- ZnSiPSb (Cc): r2SCAN meta-GGA lattice constant a 8.096 Å, lattice constant b 8.101 Å, cell length c 6.800 Å, ρ_calc 4.488 g cm⁻³, mean NN distance 2.373 Å, ∠(a, c) of the conventional cell 125.2 degrees
- Au3Zn (R-3m), Pt substituting for Au (next to 9 Au and 3 Zn), 8.33% Pt: r2SCAN meta-GGA lattice constant a 2.928 Å, cell length c 26.82 Å, mean distance between the dopant and its 12 nearest neighbours 2.854 Å, change in average atomic volume -1.098 %
- ordered Sc2As0.5Sb0.5Bi (P2/m): r2SCAN meta-GGA lattice constant a 7.149 Å, lattice constant b 4.114 Å, cell length c 7.191 Å, ρ_calc 6.606 g cm⁻³, mean NN distance 2.866 Å, ∠(a, c) of the conventional cell 109.2 degrees
- Rh-Ni compound Rh2Ni3 (Immm): r2SCAN meta-GGA lattice constant a 2.607 Å, lattice constant b 3.604 Å, cell length c 12.87 Å, ρ_calc 10.49 g cm⁻³, mean NN distance 2.537 Å, minimum first-shell distance around Ni 2.526 Å
- strontium platinum gallium silicide Sr2Pt3GaSi4 (C222), Al substitutional on Si (site 1 of 3), 1 in 12: r2SCAN meta-GGA lattice constant a 6.033 Å, lattice constant b 6.062 Å, cell length c 10.18 Å, mean distance between the dopant and its 4 nearest neighbours 2.513 Å, change in average atomic volume 0.469 %
- La-Rh-Pd-Sn compound La2Rh2PdSn3 (Amm2), +2% biaxial strain in the (001) plane: r2SCAN meta-GGA lattice constant a 4.626 Å, lattice constant b 4.445 Å, cell length c 18.66 Å, ρ_calc 8.188 g cm⁻³, mean NN distance 2.815 Å, minimum first-shell distance around La 3.371 Å
- vanadium boride V3B4 (Immm), -2% uniaxial strain along [100]: r2SCAN meta-GGA lattice constant a 2.909 Å, lattice constant b 3.041 Å, cell length c 13.18 Å, ρ_calc 5.585 g cm⁻³, mean NN distance 1.943 Å, minimum first-shell distance around V 2.206 Å [measured: V3B4 (Immm): a = 2.986, b = 3.03, c = 13.18 Å (diffraction, on the paper's own axes); unstrained V3B4 (Immm): density 5.427 g/cm³ (X-ray density)]
- yttrium ruthenium iodide Y7RuI12 (R-3), Br substitutional on I (site 1 of 2), 1 in 24: r2SCAN meta-GGA (remark: doubtful: the cell may not be fully relaxed) lattice constant a 15.63 Å, cell length c 10.71 Å, mean distance between the dopant and its 3 nearest neighbours 3.032 Å, change in average atomic volume -1.432 %
- GeH2ClI (Pna21), at 8 GPa: HSE06+D3 lattice constant a 7.804 Å, lattice constant b 3.820 Å, cell length c 22.59 Å, ρ_calc 4.676 g cm⁻³, mean NN distance 1.834 Å, minimum first-shell distance around I 2.507 Å
- Sr-Rh-Zn compound Sr2Rh3Zn (R-3m): r2SCAN meta-GGA lattice constant a 5.582 Å, cell length c 12.72 Å, ρ_calc 7.974 g cm⁻³, mean NN distance 2.809 Å, mean nearest-neighbour (NN) distance of strontium for a coordination number of 16 3.233 Å
- Nd3Ga3Ge2O10S3 (P-62c): B3LYP lattice constant a 10.197 Å, cell length c 7.434 Å [measured: a = 10.016, c = 7.337 Å (hexagonal, single crystal)]
- Au-Ag-In compound Au4AgIn (Cmmm): r2SCAN meta-GGA lattice constant a 4.955 Å, lattice constant b 8.903 Å, cell length c 4.958 Å, ρ_calc 15.34 g cm⁻³, mean NN distance 2.884 Å